According to DFT-r2SCAN, Zr2Se2S (C2/m) has an energy above hull of 20 meV/atom, a cohesive energy of 5.55 eV/atom, a states at Fermi level of 0.50 per eV per atom, an unenhanced Sommerfeld coefficient of 5.90 mJ/(mol K²) and a density of 5.56 g/cm³.

At the PBEsol+DMFT level, Zr2FeSi2 (P4/mbm, no. 127) shows an electronic heat capacity coefficient γ of 9.670 mJ/(mol K²).

At the r2SCAN with the coupling to phonons level, rock-salt tin arsenide shows a Sommerfeld coefficient γ in r2SCAN of 2.26 mJ/(mol K²). Experimentally, it has a Sommerfeld coefficient of 2.18 mJ/(mol K²).

At the DFT-r2SCAN level, HfMnSb2 (P-3m1, no. 164) shows an energy above hull of 0.0 meV/atom, a cohesive energy of 4.11 eV/atom, a states at Fermi level of 0.38 per eV per atom, an unenhanced Sommerfeld coefficient of 3.56 mJ/(mol K²), a density of 8.45 g/cm³ and a formation energy with spin-orbit coupling of -0.444 eV/atom.

At the DFT-r2SCAN level, Ba2CuAu6Bi (C2/m) shows an energy above hull of 122 meV/atom, a cohesive energy of 3.53 eV/atom, a states at Fermi level of 0.34 per eV per atom, an unenhanced Sommerfeld coefficient of 8.0 mJ/(mol K²), a density of 11.07 g/cm³ and a formation energy with spin-orbit coupling of -0.433 eV/atom.

At the ab initio molecular dynamics (r2SCAN, at a learned potential's melting point) level, MgAu3Al5 (Imm2, no. 44) (temperature: melting, phases: both) shows a heat of fusion by ab initio dynamics of 224.1 kJ/mol, a change of volume on melting of 0.20 %, a density of the melt at the calculated melting point, by ab initio dynamics of 7.13 g/cm³, a density of states at the Fermi level of the melt at the calculated melting point, by ab initio dynamics of 0.34 per eV and atom and a volume of the crystal at the calculated melting point, by ab initio dynamics of 19.39 Å³ per atom.

At the PBEsol+DMFT level, YFeSi (P4/nmm) shows an electronic heat capacity coefficient γ of 7.128 mJ/(mol K²).

According to r2SCAN+rVV10, Ba4SnTe5 (I4, no. 79) has a vibrational entropy (50 K) of 114 J/(mol K), a vibrational entropy (100 K) of 249 J/(mol K), a vibrational entropy (200 K) of 411 J/(mol K), a vibrational entropy (298 K) of 509 J/(mol K), a vibrational entropy (600 K) of 682 J/(mol K) and a vibrational entropy (1000 K) of 809 J/(mol K).

According to r2SCAN+rVV10, C6H6ClNO2 (P21/m, no. 11) has a vibrational entropy (50 K) of 30 J/(mol K), a vibrational entropy (100 K) of 74 J/(mol K), a vibrational entropy (200 K) of 141 J/(mol K), a vibrational entropy (298 K) of 195 J/(mol K), a vibrational entropy (600 K) of 338 J/(mol K) and a vibrational entropy (1000 K) of 483 J/(mol K).

According to PBEsol+DMFT, Sc3ZrNi2 (P4/mmm, no. 123) has an electronic heat capacity coefficient γ of 17.178 mJ/(mol K²).

According to PBEsol+DMFT, PtCo3Si4 (R3, no. 146) has an electronic heat capacity coefficient γ of 10.904 mJ/(mol K²).

At the PBEsol+DMFT level, V3ZrS8 (R-3m, no. 166) (in the unit cell of Hf3ZrS8) shows an electronic heat capacity coefficient γ of 149.5 mJ/(mol K²).

At the PBEsol+DMFT level, NaFeP (P4/nmm, no. 129) shows an electronic heat capacity coefficient γ of 3.696 mJ/(mol K²).

At the PBEsol+DMFT level, the (110) facet of Pt4Ni (I4/m, no. 87) (film thickness 8.6 Å) shows an electronic heat capacity coefficient γ of 35.835 mJ/(mol K²).

At the DFT-r2SCAN level, TaCoPd (Cmcm, no. 63) shows an energy above hull of 14 meV/atom, a cohesive energy of 5.89 eV/atom, a states at Fermi level of 0.46 per eV per atom, an unenhanced Sommerfeld coefficient of 3.27 mJ/(mol K²), a density of 13.39 g/cm³ and a formation energy with spin-orbit coupling of -0.295 eV/atom.

At the r2SCAN+rVV10 level, Cs2PdCl4 (cesium tetrachloropalladate(II)) (P4/mmm, no. 123) shows an isochoric heat capacity (50 K) of 81.9 J/(mol K), an isochoric heat capacity (100 K) of 126.7 J/(mol K), an isochoric heat capacity (200 K) of 157.5 J/(mol K), an isochoric heat capacity (298 K) of 165.9 J/(mol K), an isochoric heat capacity (600 K) of 172.2 J/(mol K) and an isochoric heat capacity (1000 K) of 173.6 J/(mol K).

According to DFT-r2SCAN, Y2Cr2Ge2C (C2/m) has an energy above hull of 0.0 meV/atom, a cohesive energy of 4.97 eV/atom, a states at Fermi level of 0.30 per eV per atom, an unenhanced Sommerfeld coefficient of 4.90 mJ/(mol K²) and a density of 6.00 g/cm³.

At the DFT-r2SCAN level, Ta3Ru3Pt2 (Pmmm) shows an energy above hull of 29 meV/atom, a cohesive energy of 7.30 eV/atom, a states at Fermi level of 0.67 per eV per atom, an unenhanced Sommerfeld coefficient of 12.64 mJ/(mol K²), a density of 16.66 g/cm³ and a formation energy with spin-orbit coupling of -0.537 eV/atom.

According to PBEsol+DMFT, YZrFe2CGe2 (Cm) has an electronic heat capacity coefficient γ of 11.074 mJ/(mol K²).

At the DFT-r2SCAN level, Ni14AlAs (P4/mmm, no. 123) shows an energy above hull of 50 meV/atom, a cohesive energy of 4.59 eV/atom, a states at Fermi level of 1.19 per eV per atom, an unenhanced Sommerfeld coefficient of 44.8 mJ/(mol K²) and a density of 8.86 g/cm³.

At the r2SCAN+rVV10 level, YSc2Sb3 (I4/mmm, no. 139) shows an energy above hull of 26 meV/atom, a cohesive energy of 4.72 eV/atom, a states at Fermi level of 0.14 per eV per atom, an unenhanced Sommerfeld coefficient of 1.92 mJ/(mol K²), a density of 5.64 g/cm³ and a formation energy with spin-orbit coupling of -1.198 eV/atom.

According to DFT-r2SCAN, Heusler Co2ZrSn (Fm-3m) has an energy above hull of 0.0 meV/atom, a cohesive energy of 5.00 eV/atom, a states at Fermi level of 0.19 per eV per atom, an unenhanced Sommerfeld coefficient of 1.76 mJ/(mol K²), a density of 8.87 g/cm³ and a formation energy with spin-orbit coupling of -0.395 eV/atom. When it is measured, the density is 8.99 g/cm³ (AlCu2Mn type, X-ray density).

According to DFT-r2SCAN, AgZn3Al (Cm, no. 8) has an energy above hull of 40 meV/atom, a cohesive energy of 2.17 eV/atom, a states at Fermi level of 0.25 per eV per atom, an unenhanced Sommerfeld coefficient of 2.95 mJ/(mol K²) and a density of 7.25 g/cm³.

According to DFT-r2SCAN, La2Zn4Ga3Al (P-4m2, no. 115) has an energy above hull of 9 meV/atom, a cohesive energy of 3.15 eV/atom, a states at Fermi level of 0.29 per eV per atom, an unenhanced Sommerfeld coefficient of 6.8 mJ/(mol K²) and a density of 6.60 g/cm³.

According to r2SCAN, quasi-harmonic to first order, at constant pressure, with the electrons' part, if any, Y4MnGa12 (Im-3m, no. 229) has a heat capacity at constant pressure at 300 K by r2SCAN of 420 J/(mol K).

According to DFT-r2SCAN, Rb4K3F8 (C2/m, no. 12) has an energy above hull of 83 meV/atom, a cohesive energy of 3.48 eV/atom, a states at Fermi level of 1.00 per eV per atom, an unenhanced Sommerfeld coefficient of 35.4 mJ/(mol K²) and a density of 3.00 g/cm³.

At the PBEsol+DMFT level, CoSn4 (Ccce, no. 68) shows an electronic heat capacity coefficient γ of 7.770 mJ/(mol K²).

According to DFT-r2SCAN, ScZr6Zn (Amm2, no. 38) has an energy above hull of 121 meV/atom, a cohesive energy of 4.94 eV/atom, a states at Fermi level of 1.28 per eV per atom, an unenhanced Sommerfeld coefficient of 24.08 mJ/(mol K²) and a density of 6.11 g/cm³.

According to DFT-r2SCAN, AcOsSiH (P4/nmm, no. 129) has an energy above hull of 0.0 meV/atom, a cohesive energy of 5.36 eV/atom, a states at Fermi level of 0.29 per eV per atom, an unenhanced Sommerfeld coefficient of 2.68 mJ/(mol K²), a density of 10 g/cm³ and a formation energy with spin-orbit coupling of -0.688 eV/atom.

At the r2SCAN+rVV10 level, La3As2 (P-3m1, no. 164) shows an energy above hull of 79 meV/atom, a cohesive energy of 5.15 eV/atom, a states at Fermi level of 0.48 per eV per atom, an unenhanced Sommerfeld coefficient of 5.70 mJ/(mol K²) and a density of 5.62 g/cm³.

At the r2SCAN+rVV10 level, Cs2Ba2US6 (C2/m, no. 12) shows a vibrational entropy (50 K) of 79 J/(mol K), a vibrational entropy (100 K) of 183 J/(mol K), a vibrational entropy (200 K) of 334 J/(mol K), a vibrational entropy (298 K) of 436 J/(mol K), a vibrational entropy (600 K) of 622 J/(mol K) and a vibrational entropy (1000 K) of 761 J/(mol K).

According to DFT-r2SCAN, Ce2Ir4GeSi3 (P-4m2, no. 115) has an energy above hull of 0.0 meV/atom, a cohesive energy of 6.50 eV/atom, a states at Fermi level of 0.65 per eV per atom, an unenhanced Sommerfeld coefficient of 15.4 mJ/(mol K²), a density of 11.57 g/cm³ and a formation energy with spin-orbit coupling of -1.056 eV/atom.